Calculated properties

Compound  Space group  System  Theory  V/N [Å3/atom]  experiment
AlFe2Zr2  Immm  uniaxial strain ∥ [100]: -1.5%  EAM (force field)  16.6  -
YLaC4  Cmmm  -  DFT (PBEsol)  15.1  -
TiLa3O4Cl5  Pnma  biaxial ε∥ = -3%, (100) plane  DFT (PBEsol)  18.3  -
Ir2RhScB  P4/mmm  -  r2SCAN meta-GGA  13.9  -
Ga2Zr5C3  R-3m  -  HSE06 hybrid DFT  16.1  -
B11 AuTi  -  biaxial ε∥ = -1%, (001) plane  DFT (PBEsol)  16.3  unstrained AuTi (Pm-3m): volume = 17.23 Å³/atom (diffraction)
Sn5SbTe4  I4/m  -  r²SCAN+rVV10  30.8  -
PdAuZn  Cm  -1.5% biaxial strain in the (001) plane  HSE06 hybrid DFT  15.2  -